{"formula": "manganese cobalt arsenide Mn3CoAs4", "sg": "P2/m, No. 10", "xc": "r²SCAN", "site-resolved magnetic moment (Co) [μ_B]": 1.19}
{"formula": "La-Y-Pd compound LaY2Pd", "sg": "P4/mmm, No. 123", "xc": "r²SCAN", "free-carrier plasma energy without interband screening [eV]": 3.25, "minimum unscreened ħω_p over polarizations [eV]": 2.36, "lowest plasmon frequency [eV]": 10.85, "plasmonic quality factor −ε1/ε2 at 633 nm": 0.35, "solar absorptance αs (opaque) [%]": 39, "light transmittance τv of a 10 nm layer [%]": 27}
{"formula": "Hf-Nb-Mo compound HfNb2Mo3", "sg": "P4/mmm, No. 123", "xc": "r²SCAN", "N(EF) including spin-orbit coupling [per eV per atom]": 0.98}
{"formula": "Ba2Ag2NiO2Se2", "sg": "I4/mmm, No. 139", "xc": "r²SCAN+rVV10", "density of states N(E) averaged over approximately EF ± 0.4 eV [states/eV per atom]": 0.165, "DOS spin polarization near EF [%]": -70.53, "maximum spin magnetic moment on a single atom [μ_B]": 1.517}
{"formula": "LiLuC2O6", "sg": "R-3", "case": "+1.6% uniaxial strain along [0001]", "xc": "LDA", "theoretical energy band gap [eV]": 4.35}
{"formula": "platinum telluride PtTe", "sg": "R-3m, No. 166", "case": "(0001) surface plane, terminated by Te over Pt", "xc": "r²SCAN+rVV10", "surface energy σ [J/m2]": 0.32}
{"formula": "SrS3", "sg": "Aea2", "case": "interstitial H", "xc": "r²SCAN+rVV10 with HSE06 band edges", "number of unpaired electrons (q = +1)": 0.00, "number of unpaired electrons (q = 0)": 1, "number of unpaired electrons (q = -1)": 0.00}
{"formula": "CuTlS2", "sg": "P-4m2", "xc": "RPA@r²SCAN", "formation energy per atom [eV atom⁻¹]": -0.34, "experiment": "CuTlS2 (I-42d): formation enthalpy = -98.61 kJ/mol (298 K, EMF with liquid electrolyte)"}